## Sr3ScP3 in P21/c, P vacancy, site 4e at 0.38 0.08 0.66
HSE06 results
transition level above valence band (+3/+2): 0.17 eV
transition level below conduction band (+3/+2): 2.18 eV
transition level above valence band (+2/+1): 1.10 eV
transition level below conduction band (+2/+1): 1.25 eV
transition level above valence band (+1/0): 2.12 eV
transition level below conduction band (+1/0): 0.23 eV

## tetragonal N1 O2 Pa1 Ra1 in P4/mmm, #123
r2SCAN results
hole mass (in the ab plane): 3.4 m_e
hole mass (along c): 0.38 m_e

## tetragonal C3 Ge2 in I-4m2, #119
r2SCAN results
lowest optical phonon at the zone centre (negative if imaginary): 100.8 cm⁻¹

## tetragonal ordered In0.5Ga0.5P in P-42c, #112
DD-RSH-CAM with spin-orbit coupling results
calculated excess of the least direct gap over the band gap by DD-RSH-CAM: 0.00 eV

## monoclinic Mg2 Rh4 Si3 Sn1 Y2 in C2/m, #12
PBEsol results
formation energy: -0.83 eV per atom

## tetragonal Br4 Co1 Cu2 in I-42m, #121
r2SCAN+U+rVV10 results
hole mass (in the ab plane): 3.9 m_e
hole mass (along c): 8.2 m_e

## Na4BaAs2 in R-3m
PBEsol results
calculated smallest direct gap: 0.584 eV

## monoclinic Hf2 Si4 Ti1 Zr1 in Pm, #6
SevenNet-0 (machine-learned potential) results
formation energy: -0.85 eV per atom

## cubic Am1 Mn1 O6 Ra1 Sr1 in F-43m, #216
r2SCAN+U results
mean Bader basin volume (Ra): 23.4 Å³
mean Bader basin volume (Sr): 17.4 Å³
mean Bader basin volume (Mn): 6.8 Å³
mean Bader basin volume (Am): 14.7 Å³
mean Bader basin volume (O): 12.9 Å³

## PtS2 in Fd-3m
r2SCAN results
rms displacement along one axis at 298 K (Pt): 0.074 Å
rms displacement along one axis at 298 K (S): 0.086 Å

## fluoborite (Mg3(BO3)F3), F_O center
r2SCAN with HSE06 band edges results
emission width at 300 K (hole capture at charge -1): 1.13 eV

## ScCoSi in P4/nmm
PET-OMat-S (machine-learned potential) results
lowest optical phonon at the zone centre (negative if imaginary): 176.5 cm⁻¹

## CuAlSe2(110) (I-42d)/AlGaAs2(100) (P-4m2) [zincblende (110)] stack
r2SCAN+rVV10 with HSE06 band edges results
remark: not checked against measurements
valence offset (film less substrate): -0.55 eV
conduction offset (film less substrate): 0.01 eV

## Ba4YPd3O12 in R-3m
r2SCAN results
mean Bader charge (Ba): 1.62 e
mean Bader charge (Y): 2.18 e
mean Bader charge (Pd): 1.49 e
mean Bader charge (O): -1.09 e

## Sr3Cu2Sc2O5S2 in I4/mmm, (101) surface, ending in ScO over O, from the bulk band edges
r2SCAN results
surface electron affinity: 1.69 eV

## orthorhombic As2 Ca1 Rh1 in Pnma, #62
r2SCAN results
interband ε2 (3 eV): 13
interband ε2 (5 eV): 6.7

## tetragonal As1 Cr1 O1 Si1 in P4/nmm, #129
PBEsol+DMFT results
largest lasting moment of a d shell in the paramagnet: 3.871 μB
largest instantaneous moment of a d shell: 3.945 μB

## orthorhombic Al4 Ir3 Mn1 in Pmmm, #47
r2SCAN results
electrons per atom (filled shells, Mn 3d): 5.8
band centre from the Fermi level (filled shells, Mn 3d): -2.73 eV
electrons per atom (filled shells, Ir 5d): 8.2
band centre from the Fermi level (filled shells, Ir 5d): -3.88 eV
electrons per atom (filled shells, Al 3p): 2.2
band centre from the Fermi level (filled shells, Al 3p): -5.11 eV

## monoclinic C3H2F6O4S2 in P2_1, #4, under an applied pressure of 2 GPa
rVV10 results
volume: 11.1 Å³ per atom
measured: C3H2F6O4S2 (P21) at ambient pressure: volume = 13.13 Å³/atom (294 K, diffraction)

## tetragonal Fe2 Ir1 Pt1 in I4/mmm, #139
r2SCAN results
states at Fermi level with spin-orbit coupling: 0.51 per eV per atom
cohesive energy with spin-orbit coupling: 5.44 eV/atom

## triclinic C16H15N5O in P-1, #2
r2SCAN+rVV10 results
mean Bader charge (C): 0.21 e
mean Bader charge (H): 0.07 e
mean Bader charge (O): -1.25 e
mean Bader charge (N): -0.65 e

## La3Pd2Cu3 in Cmcm
r2SCAN results
mean Bader basin volume (La): 23.5 Å³
mean Bader basin volume (Pd): 24.5 Å³
mean Bader basin volume (Cu): 20.6 Å³

## monoclinic Ca1 O6 Ta2 in C2/m, #12
r2SCAN results
rms displacement at 298 K (Ca, a): 0.101 Å
rms displacement at 298 K (Ca, b): 0.084 Å
rms displacement at 298 K (Ca, c): 0.078 Å
rms displacement at 298 K (Ta, a): 0.062 Å
rms displacement at 298 K (Ta, b): 0.055 Å
rms displacement at 298 K (Ta, c): 0.067 Å

## Y6GaAl2 in Immm, (011) surface, ending in half a plane of Ga over YAl
r2SCAN results
surface energy: 1.09 J/m²